First-principles data

Formula & Space group & System & Theory & Remark & Result \\
\hline
Fe-Co compound FeCo$_{7}$ & Fm-3m & neutral Fe-on-Co antisite defect (next to 12 Co), 32-atom cell, Fe-rich & DFT-PBEsol & - & E$_{form}$ 0.05 eV \\
PdCu3N & Pm-3m & - & DFT-r2SCAN & - & solar absorptivity of the opaque material 56 %; daylight transmission at 10 nm thickness 22 %; average imaginary part of the interband relative permittivity (800–2500 nm) 8.2 \\
EuAmZrTiO6 & F-43m & - & r2SCAN+U & - & n(Am 5f) per atom summed over filled states 6.8; band center ε_5f − E$_{F}$ of occupied Am states -0.32 eV; n(Zr 4d) per atom summed over filled states 1.8; band center ε_4d − E$_{F}$ of occupied Zr states -6.30 eV; n(Ti 3d) per atom summed over filled states 1.9; band center ε_3d − E$_{F}$ of occupied Ti states -6.13 eV \\
nickel oxide NiO$_{2}$ & P6$_{3}$mc & at 600 K & r2SCAN+U+rVV10 & - & intragranular κ$_{lat}$ along the a axis (grain size 100 nm) 98 W/(m·K); lattice thermal conductivity κ$_{L}$ of an individual 100 nm crystallite along the b axis 98 W/(m·K); intragrain lattice thermal conductivity along c for a grain size of 100 nm 1.1 W/(m·K) \\
ScTiNi & Pnma & - & DFT-r2SCAN & - & Fermi-level density of states 0.63 per eV per atom \\
barium tungsten oxide BaW$_{2}$O$_{6}$ & C2/m & - & r2SCAN+U & Two compounds that might be among its lowest competing phases, W8O21 (from the Materials Project, space group Pbam, with 116 atoms in its primitive cell) and W25O73 (from the Materials Project, space group P2/c, with 196 atoms in its primitive cell), went uncalculated, so the energy above the hull may be too low & energy above hull (E$_{hull}$) 68 meV per atom \\
Sr$_{4}$N$_{2}$F$_{5}$ & Immm & - & DFT-r2SCAN & has imaginary modes; without LO-TO splitting & top zone-centre optical mode 1230 1/cm \\
La-Ag-In compound La$_{4}$AgIn$_{3}$ & P4/mmm & - & DFT-r2SCAN & - & average Bader volume per La atom 26.1 Å³; average Bader volume per Ag atom 30.1 Å³; average Bader volume per In atom 35.4 Å³ \\
nickel aluminum germanide Ni$_{8}$AlGe$_{2}$ & Immm & - & DFT-r2SCAN & - & unscreened plasma frequency 3.75 eV; rms Fermi velocity ⟨v_F²⟩^(1/2) 3.60 ×10⁵ m/s; product of resistivity and mean free path 13.5 ×10⁻¹⁶ Ω m²; ħω_p,min 3.20 eV; maximum Drude plasma frequency 4.63 eV; resistivity × MFP along the best axis 9.12 ×10⁻¹⁶ Ω m² \\
ordered In$_{2}$S$_{2}$Te$_{0.5}$Se$_{0.5}$ & C2/m & - & MGGAC & - & hole conductivity effective mass (directional harmonic mean) 0.400 mₑ \\
TlAgZn$_{2}$As$_{2}$S$_{6}$ & I222 & temperature: 300 & Boltzmann equation in r2SCAN & - & directionally averaged lattice thermal conductivity κ$_{L}$ at 300 K from the r2SCAN phonon BTE 0.49 W/(m·K); lattice thermal conductivity along the least conductive direction at 300 K (BTE, r2SCAN) 0.45 W/(m·K); ratio of largest to smallest principal lattice thermal conductivity at 300 K from the phonon Boltzmann equation at the r²SCAN level 1.20; mean phonon Γ/ω (r2SCAN, 300 K) 3.4 %; r2SCAN coherence fraction κ$_{C}$/(κ$_{P}$ + κ$_{C}$) at 300 K 39 % \\
Ba$_{2}$(TeO$_{2}$)(TeO$_{3}$) & Pm & - & DFT-r2SCAN & - & a-axis hole mass m$_{h}$,a 0.47 mₑ; hole effective mass m$_{h}$* normal to the (001) plane 3.5 mₑ; b-axis hole mass m$_{h}$,b 4.3 mₑ \\
lithium calcium zinc antimonide Li$_{2}$CaZnSb$_{2}$ & P-4m2 & - & DFT-PBEsol & - & softest optical mode frequency at q = 0 (negative if unstable) 52.62 1/cm \\
AgS2O6F2 & P21/c & - & r2SCAN and HSE06 & - & highest longitudinal-optic (LO) polar mode frequency 1347 1/cm \\
CsMgCd3As3 & Pmm2 & - & DFT-HSE06 & - & calculated smallest direct gap 1.16 eV; bandgap calculated with spin–orbit coupling (SOC) 1.08 eV \\
Pnma SnS(100) on I4/mmm BaO2(001) & - & - & r2SCAN+rVV10 with HSE06 band edges & - & valence band offset E$_{v}$(SnS) − E$_{v}$(BaO$_{2}$) 0.760 eV; conduction band offset E$_{c}$(SnS) − E$_{c}$(BaO$_{2}$) -1.87 eV \\